Q: What does r2SCAN meta-GGA give for tetragonal Ti2MnAl (space group P4/mmm)?
A: The interband ε2 (0.5 eV) is 37, the interband ε2 (0.75 eV) is 28, the interband ε2 (1 eV) is 24, the interband ε2 (1.25 eV) is 21, the interband ε2 (1.5 eV) is 27 and the interband ε2 (2 eV) is 30.

Task: estimate the r2SCAN meta-GGA result for the tetragonal CuSi2BAs4(1 2 1) surface (space group I-4).
Answer: surface energy 0.84 J/m2

Task: estimate the r2SCAN meta-GGA result for D022 vanadium trialuminide.
Answer: plasma frequency 1.16 eV, rms Fermi velocity 1.95 ×10⁵ m/s, resistivity times mean free path 89.4 ×10⁻¹⁶ Ω m², lowest plasma frequency 1.09 eV, highest plasma frequency 1.29 eV and resistivity times mean free path along best axis 66.9 ×10⁻¹⁶ Ω m²

Task: estimate the HSE06 hybrid DFT result for monoclinic Ca2BiInO6 (space group P2_1/c).
Answer: theoretical band gap 2.58 eV

Task: estimate the r2SCAN meta-GGA result for monoclinic SrAlSiN3 (space group P2_1) (remark: signs depend on the cell's orientation).
Answer: piezoelectric strain coefficient (d14) -3.4 pC/N, piezoelectric strain coefficient (d16) 4.1 pC/N, piezoelectric strain coefficient (d21) 0.7 pC/N, piezoelectric strain coefficient (d22) -0.1 pC/N, piezoelectric strain coefficient (d23) 0.5 pC/N and piezoelectric strain coefficient (d25) -0.9 pC/N

Task: estimate the HSE06 hybrid DFT result for Na2SrBr4 (space group Imma).
Answer: theoretical least direct gap 5.48 eV, theoretical band gap with spin-orbit coupling 5.35 eV and theoretical least direct gap with spin-orbit coupling 5.35 eV

Q: What does r²SCAN+rVV10 give for monoclinic CuPS3 (space group C2/m)?
A: The resistivity times mean free path along worst axis is 124 ×10⁻¹⁶ Ω m² and the spin polarisation of current is -54 %.

Q: What does r2SCAN meta-GGA give for trigonal GaPaSnO6 (space group P-31c)?
A: The electron mass (in the ab plane) is 47 m_e and the electron mass (along c) is 22 m_e.

Task: estimate the r²SCAN+rVV10 result for triclinic HgC2NH2I2 (space group P-1).
Answer: volume 21.4 Å³/atom
When HgC2NH2I2 (P-1) is measured, the volume is 22.31 Å³/atom (293 K, diffraction).

Task: estimate the r2SCAN meta-GGA result for Li4CaAs2 (space group R-3m).
Answer: shear modulus 36.8 GPa, Young's modulus 85.5 GPa, Poisson ratio 0.16, density 2.88 g/cm³, hydrostatic bulk modulus 41.8 GPa and universal anisotropy index 0.19

Task: estimate the r2SCAN meta-GGA result for orthorhombic VNiPt2 (space group Pmmn).
Answer: reflectance (450 nm) 71 %, reflectance (550 nm) 70 %, reflectance (633 nm) 70 % and reflectance (650 nm) 69 %

Q: What does HSE06 + SOC give for BaTe2 (space group I4/mcm)?
A: The undoped conductivity over relaxation time (600 K) is 0.00030 ×10¹⁸ per Ω m s and the undoped conductivity over relaxation time (900 K) is 0.017 ×10¹⁸ per Ω m s.